DFT results

compound; space group; case; method; remark; result; experiment
strontium zinc phosphide SrZnP; C2/m, No. 12; -; HSE06; -; lowest optical phonon at the zone centre (negative if imaginary) 99.71 cm⁻¹; -
zirconium copper germanide ZrCuGe2; P4/nmm, No. 129; -; PBEsol; -; lowest optical phonon at the zone centre (negative if imaginary) 98.63 cm⁻¹; -
scandium indium aluminum nitride Sc2InAl2N5; R3m, No. 160; -; r2SCAN; -; "lowest optical phonon at the zone centre (negative if imaginary) 107.7 cm⁻¹; mean electronic relative permittivity 7.337; long-wavelength refractive index (mean over directions) 2.709"; -
niobium vanadium oxide NbVO5; Pmn21, No. 31; (001) biaxial strain, ε∥ = +2.4%, ε⊥ = 0; r2SCAN; -; "lowest optical phonon at the zone centre (negative if imaginary) -71.19 cm⁻¹; mean electronic relative permittivity 4.843; long-wavelength refractive index (mean over directions) 2.201"; -
antiperovskite CuCo3N; -; -; PET-OMat-S (machine-learned potential); -; lowest optical phonon at the zone centre (negative if imaginary) 141.2 cm⁻¹; -
wolframite-type nickel molybdate; -; (001)-plane biaxial strain: -1%; PBEsol; not the ground state; lowest optical phonon at the zone centre (negative if imaginary) 113.7 cm⁻¹; -
cadmium gallium bismuth oxide Cd2GaBiO6; R3, No. 146; -; HSE06; -; lowest optical phonon at the zone centre (negative if imaginary) 93.03 cm⁻¹; -
rubidium gold chloride Rb2AuCl; R-3m, No. 166; -; SevenNet-l3i5 (machine-learned potential); -; lowest optical phonon at the zone centre (negative if imaginary) 44.02 cm⁻¹; -
K2NaCaF6; Fm-3m; at 6 GPa; r2SCAN; -; lowest optical phonon at the zone centre (negative if imaginary) -106.2 cm⁻¹; -
Hf3Ba3Sb2P4; P-1, No. 2; -; PET-MAD-S 1.6 (machine-learned potential); -; lowest optical phonon at the zone centre (negative if imaginary) 58.54 cm⁻¹; -
BeCdSSe; P3m1, No. 156; -; r2SCAN; -; lowest optical phonon at the zone centre (negative if imaginary) 21.09 cm⁻¹; -
TiPtAl; P63/mmc; -1.2% uniaxial strain along [11-20]; PET-MAD-S 1.6 (machine-learned potential); -; lowest optical phonon at the zone centre (negative if imaginary) 82.05 cm⁻¹; -
sodium hydrosulfide (NaHS); P21/m, No. 11; lattice fixed to that of NaHSe; HSE06; -; lowest optical phonon at the zone centre (negative if imaginary) 73.73 cm⁻¹; -
Mg3Hg3Se5Te; P3m1, No. 156; -; MACE-MPA-0 (machine-learned potential); -; lowest optical phonon at the zone centre (negative if imaginary) 19.05 cm⁻¹; -
hafnium disulfide (HfS2); P21/c, No. 14; -; r2SCAN; -; "lowest optical phonon at the zone centre (negative if imaginary) 73.73 cm⁻¹; mean electronic relative permittivity 9.435; long-wavelength refractive index (mean over directions) 3.072"; HfS2 (P-3m1): electronic permittivity = 6.2 (in the basal plane), refractive index = 2.49
strontium calcium scandium oxide SrCaSc4O8; F-43m, No. 216; -; r2SCAN; -; "lowest optical phonon at the zone centre (negative if imaginary) 156.2 cm⁻¹; mean electronic relative permittivity 3.804; long-wavelength refractive index (mean over directions) 1.950; birefringence (extraordinary less ordinary index) 0.000"; -